First-principles data

crystal	space group	system	experimental value	method	remark	result
Hf2GeSi	Amm2	-	-	r2SCAN	-	interband ε2 at 3 eV 15; interband ε2 at 5 eV 12
half-Heusler TiRhSb	-	-	a = 6.088 Å (MgAgAs type)	r2SCAN	-	a 6.107 Å; D_calc 7.946 g/cm^3; mean NN distance 2.645 Å; Rh–neighbour distance averaged over the 8 closest atoms 2.645 Å
K3Sr2RuO6	C2/m	-	-	r2SCAN	-	Curie–Weiss temperature -32 K
In3GaN4	P-43m	-	-	rSCAN	-	mean atomic volume 14.5 Å3/atom
Cs2Pa2USe6	C2/m	-	-	r²SCAN+rVV10	-	Fermi-level DOS including spin-orbit effects 0.36 per eV per atom
La2RhPdP2O2	P-4m2	-	-	r2SCAN	-	mean atomic volume 17.8 Å3/atom
YVO4	I4_1/amd	-	static permittivity = 11.03 (polycrystal, microwave TE01δ resonator)	r2SCAN	-	static k value 11.2
W2TiSiC4	P3m1	-	-	r²SCAN+rVV10	doubtful: it includes the strain energy of another functional's geometry	formation energy 0.16 eV atom⁻¹
amorphous Si59Sr24B17 oxynitride with 54% N	-	-	-	r²SCAN+rVV10	a learned potential made the glass	phonon heat capacity Cv(500 K) in the harmonic approximation 0.775 J/(g K); phonon heat capacity Cv(600 K) in the harmonic approximation 0.824 J/(g K)
Ba3NiTa2O9	P-3m1	-	-	r²SCAN+U	-	rate of change of the top mode's frequency with pressure 6.2 cm-1/GPa; Grueneisen coefficient of the highest-lying vibrational mode 1.17; minimum mode Grüneisen parameter for frequencies at or above 50 cm-1 0.44; incompressibility 154 GPa
ScNbO4	C2/m	-	-	vdW-DF-cx	-	directional harmonic mean hole mass ⟨1/mh*⟩⁻¹ 5.834 m_0
Cs2KGaF6	Fm-3m	-	-	HSE06	-	calculated band gap 8.69 eV
ZrRhIr	P6_3/mmc	-	-	r2SCAN	-	ρλ figure of merit along the worst transport axis 16.9 ×10⁻¹⁶ Ω m²
La2YInO6	P2_1/c	-	-	r²SCAN shifted to the HSE06 gap	-	refractive index at 589 nm approximately along c* 2.01; refractive index along the b axis at 589 nm 2.05; index of refraction at 5° to the a-axis for a wavelength of 589 nm 2.06
Ga2Te5	I4/m	-	-	r²SCAN+rVV10	-	magnetization M 0.00 μB per atom
LaMg5Zn2	Immm	-	-	r2SCAN	-	interband ε2 at 3 eV 11; interband ε2 at 5 eV 2.4
Th9PuO20	P-1	-	-	r²SCAN+U	-	convex hull distance ΔE_hull 5 meV/atom; D_calc 10.12 g/cm^3
Y8As4PSe3	R-3m	-	-	r2SCAN	-	partial DOS of Y 4d states at EF per eV and Y atom 0.49; partial DOS of As 4s states at EF per eV and As atom 0.003; partial DOS of As 4p states at EF per eV and As atom 0.077; partial DOS of P 3p states at EF per eV and P atom 0.075; partial DOS of Se 4p states at EF per eV and Se atom 0.068
InRh3Te5	P2/m	-	-	r2SCAN	-	ρλ figure of merit along the worst transport axis 87.2 ×10⁻¹⁶ Ω m²
Ca3Mg4Ge4	C2/m	V(Ca)[0] (13-fold site), supercell size: 33 atoms	-	PBEsol	-	DOS near EF (about ±0.4 eV) 0.217 states/eV per atom
Cs2CrO4	Pnma	-	-	r2SCAN	-	calculated smallest direct gap 3.51 eV
α-quartz GeO2	P3121	+6.75% shear strain between [1-100] and [11-20]	unstrained GeO2 (P42/mnm): electronic permittivity = 4.1 (in the basal plane); unstrained GeO2 (quartz, P3121): refractive index = 1.735	r2SCAN	-	lowest optical-branch frequency at the BZ center (negative for an imaginary mode) 117.4 cm^-1; average high-frequency dielectric constant 2.957; static refractive index n(0) averaged over directions 1.720
Li4Fe3AlO8	R-3m	transition: Néel	-	HSE06 fit to orders, Monte Carlo	-	Néel point from a fit to magnetic orders with the HSE06 hybrid functional 52 K
RbScCr2O8	C2/m	-	-	r2SCAN	-	electron m* (∥ b) 1.1 m_0; electron effective mass perpendicular to the bc plane 1.6 m_0; electron effective mass me* along the c direction 8.5 m_0